DFT results

CeNiGa (space group Pnma); r2SCAN meta-GGA; energy above the convex hull 26 meV atom⁻¹; E_coh per atom 4.40 eV atom⁻¹; density of states at the Fermi energy 1.18 per eV per atom; bare electronic specific heat coefficient γ 8.34 mJ/(mol K²); density 8.11 g/cm^3
Mg3Pd3Al intermetallic (space group R-3m); r2SCAN meta-GGA; energy above the convex hull 78 meV atom⁻¹; E_coh per atom 3.65 eV atom⁻¹; density of states at the Fermi energy 0.43 per eV per atom; bare electronic specific heat coefficient γ 7.14 mJ/(mol K²); density 5.81 g/cm^3
Li6Au5Zn intermetallic (space group C2/m); r2SCAN meta-GGA; energy above the convex hull 22 meV atom⁻¹; E_coh per atom 2.82 eV atom⁻¹; density of states at the Fermi energy 0.24 per eV per atom; bare electronic specific heat coefficient γ 6.8 mJ/(mol K²); density 10.18 g/cm^3; formation energy per atom including spin-orbit coupling -0.483 eV atom⁻¹
Zr2IrCu (space group Pmc21); r2SCAN meta-GGA; energy above the convex hull 39 meV atom⁻¹; E_coh per atom 6.20 eV atom⁻¹; density of states at the Fermi energy 0.67 per eV per atom; bare electronic specific heat coefficient γ 6.32 mJ/(mol K²); density 10.03 g/cm^3; formation energy per atom including spin-orbit coupling -0.600 eV atom⁻¹
lanthanum tin nitride (La6Sn2N) (space group Fm-3m); r2SCAN meta-GGA; energy above the convex hull 80 meV atom⁻¹; E_coh per atom 4.68 eV atom⁻¹; density of states at the Fermi energy 0.86 per eV per atom; bare electronic specific heat coefficient γ 18.18 mJ/(mol K²); density 6.71 g/cm^3; formation energy per atom including spin-orbit coupling -0.804 eV atom⁻¹
Y2Ni2Sn intermetallic (space group P4/mbm); r2SCAN meta-GGA; energy above the convex hull 37 meV atom⁻¹; E_coh per atom 4.73 eV atom⁻¹; density of states at the Fermi energy 0.52 per eV per atom; bare electronic specific heat coefficient γ 6.15 mJ/(mol K²); density 6.95 g/cm^3; formation energy per atom including spin-orbit coupling -0.568 eV atom⁻¹
delafossite CuGaO2; r2SCAN meta-GGA; volume V at T = 300 K 11.01 Å³/atom; density at 300 K 6.23 g/cm^3; static bulk modulus B0 166 GPa; modulus of hydrostatic compression at a temperature of 0 K 162 GPa; modulus of hydrostatic compression at a temperature of 300 K 160 GPa; heat capacity Cp at 300 K 77.6 J/(mol K); vs expt.: volume = 11.32 Å³/atom (diffraction), density = 6.034 g/cm³ (X-ray), bulk modulus = 202 GPa (delafossite, powder)
amorphous 68Ga2O3·32In2O3; r2SCAN+rVV10 (remark: a learned potential made the glass); vibrational entropy at 300 K 2.43 k_B per atom; zero-point energy 67.8 meV atom⁻¹
Ba2SnO2Se2 (space group I4/mmm); r2SCAN meta-GGA; S_vib(50 K) 28.7 J/(mol K); S_vib(100 K) 86.8 J/(mol K); S_vib(200 K) 179.2 J/(mol K); S_vib(298 K) 242.2 J/(mol K); S_vib(600 K) 359.8 J/(mol K); S_vib(1000 K) 448.0 J/(mol K)
BiSb5 (space group Cc); r2SCAN+rVV10; energy above the convex hull 5 meV atom⁻¹; E_coh per atom 2.75 eV atom⁻¹; density of states at the Fermi energy 0.03 per eV per atom; bare electronic specific heat coefficient γ 0.42 mJ/(mol K²); density 7.16 g/cm^3; formation energy per atom including spin-orbit coupling 0.010 eV atom⁻¹
titanium zirconium tin carbide (TiZrSnC) (space group P63mc); PBEsol+DMFT; linear specific heat coefficient γ 4.884 mJ/(mol K²)
Sr2Mn2CP2 (space group C2/m); PBEsol+DMFT; linear specific heat coefficient γ 15.428 mJ/(mol K²)
amorphous 66.7SiO2·14.7B2O3·12Y2O3·6.7Al2O3; r2SCAN+rVV10 (remark: a learned potential made the glass); vibrational entropy at 300 K 1.84 k_B per atom; zero-point energy 101 meV atom⁻¹
RhAg2Zn5 intermetallic (space group I4/mmm); r2SCAN meta-GGA; energy above the convex hull 25 meV atom⁻¹; E_coh per atom 2.51 eV atom⁻¹; density of states at the Fermi energy 0.27 per eV per atom; bare electronic specific heat coefficient γ 5.04 mJ/(mol K²); density 9.24 g/cm^3
lanthanum yttrium arsenide (LaY2As2) (space group P4/mbm); r2SCAN+rVV10; energy above the convex hull 120 meV atom⁻¹; E_coh per atom 5.15 eV atom⁻¹; density of states at the Fermi energy 0.35 per eV per atom; bare electronic specific heat coefficient γ 4.10 mJ/(mol K²); density 6.18 g/cm^3
Mg2RhAg intermetallic (space group P4/mmm); r2SCAN meta-GGA; energy above the convex hull 19 meV atom⁻¹; E_coh per atom 3.30 eV atom⁻¹; density of states at the Fermi energy 0.34 per eV per atom; bare electronic specific heat coefficient γ 3.24 mJ/(mol K²); density 6.70 g/cm^3
NiAs-type IrSb; r2SCAN meta-GGA; absolute entropy at 298.15 K 82.94 J/(mol K)
mercury zinc selenide (Hg2ZnSe3) (space group Cc); r2SCAN+rVV10, harmonic; upper-to-lower edge frequency ratio of the lowest phonon band gap (r2SCAN, 1 if no gap) 1.05; r2SCAN-calculated energy of zero-point motion 22.1 meV atom⁻¹; DFT (r2SCAN) vibrational entropy at T = 298 K 277.8 J/(mol K)
Ni3ZrO5 (space group Pc); PET-OMat, harmonic, at constant volume, on a structure that the potential relaxed and DFT didn't; constant-volume heat capacity CV at 298 K (MLIP, harmonic approximation) 181.8 J/(mol K)
Co3Zn4 (space group R-3m), on the lattice of Ir3Zn4; PBEsol+DMFT (remark: doubtful: a control may not isolate what it is meant to, or may not be quite as described); linear specific heat coefficient γ 51.898 mJ/(mol K²)
CaCu9Sn2 (space group P4/mbm); r2SCAN meta-GGA; energy above the convex hull 41 meV atom⁻¹; E_coh per atom 3.74 eV atom⁻¹; density of states at the Fermi energy 0.32 per eV per atom; bare electronic specific heat coefficient γ 9.1 mJ/(mol K²); density 8.05 g/cm^3; formation energy per atom including spin-orbit coupling -0.099 eV atom⁻¹
fluorite-type NiSi2, shear strain of +2.25% between the [110] and [001] directions; PBEsol+DMFT; linear specific heat coefficient γ 2.106 mJ/(mol K²)
manganese boride (MnB4) (space group Immm), under biaxial strain of +1% in the (001) plane; PBEsol+DMFT; linear specific heat coefficient γ 10.725 mJ/(mol K²)
potassium americium sulfide (KAmS2) (space group R-3m); r2SCAN+rVV10; energy above the convex hull 0.0 meV atom⁻¹; E_coh per atom 4.32 eV atom⁻¹; density of states at the Fermi energy 0.58 per eV per atom; bare electronic specific heat coefficient γ 5.44 mJ/(mol K²); density 5.39 g/cm^3; formation energy per atom including spin-orbit coupling -1.938 eV atom⁻¹